Experimental results

formula	volume of the conventional unit cell (lab-measured) [Å³]
Cu12Sb4S13 (I-43m, Z = 2, 295 K, diffraction)	1102
FeGa3 (P42/mnm, Z = 4, 295 K, X-ray powder diffraction)	257.4
Al2DyGe2 (La2O3 type, P-3m1, Z = 1)	102.3
Ba3MgTa2O9 (perovskite, P-3m1, Z = 1, ceramic)	204.9
AgFeO2 (P63/mmc, 8 atoms per cell)	99.14
LaRu4P12 (filled skutterudite, Im-3, Z = 2, Sn flux grown)	522.8
Po (α-Po, Pm-3m, 1 atom)	38.14
U2Co3Al (MgZn2 type, P63/mmc, 12 atoms per cell)	174.6
C14H14Cl2N2OZn (P-1, Z = 2, 293 K, diffraction)	768
YNi2B2C (I4/mmm, 12 atoms per cell, 300 K)	131.2
Nb3In (A15, Pm-3n, 8 atoms per cell, high-pressure synthesised)	149.1
AgLaMo2O8 (alloy, I-4, 24 atoms per cell, powder XRD)	337.2
LiSn (P2/m, Z = 3, diffraction)	123.2
TbNi3Ga2 (alloy, P6/mmm, Z = 3, 1.5 K, neutron powder diffraction)	269.7
LaNi5 (P6/mmm, Z = 1, quoted from Buschow and van Mal)	86.91
Li2O (antifluorite, Fm-3m, 12 atoms per cell)	99.12
Rb4O6 (I-43d, Z = 4, powder, 300 K, XRD Rietveld refinement)	810.2
V (Im-3m, 2 atoms per cell, 300 K, diffraction)	27.71
MnP4H16N2O16 (P-1, Z = 1, diffraction)	383.5
BaCd2As2 (P-3m1, 5 atoms per cell, powder X-ray diffraction)	134.4
MnVSbO6 (Pbcn, Z = 4, diffraction)	396.3
KAg2SbS4 (I-42m, Z = 2, diffraction)	400.1
CoCr2O4 (cubic spinel, Fd-3m, Z = 8, 300 K, powder XRD)	578.2
Li2Te2O5 (Pccn, Z = 8, diffraction)	1025
AgHgSBr (Pmma, 16 atoms per cell, diffraction)	423.9
Tl2Ba2Ca2Cu3O10 (Tl-2223, I4/mmm, Z = 2)	531.9
Ti3Hg (Pm-3m, 4 atoms per cell, diffraction)	72.27
H12PtC4S2I4 (P21/c, 46 atoms per cell, 293 K, diffraction)	740.2
Fe3O4 (Fd-3m, Z = 8, diffraction)	591.6
Mn3CoGe (P213, 20 atoms per cell, 10 K, neutron powder diffraction)	259
Ho2O3 (Ia-3, 80 atoms per cell, diffraction)	1193
NdPt2Ge2 (CeAl2Ga2 type, I4/mmm, 10 atoms per cell)	189.3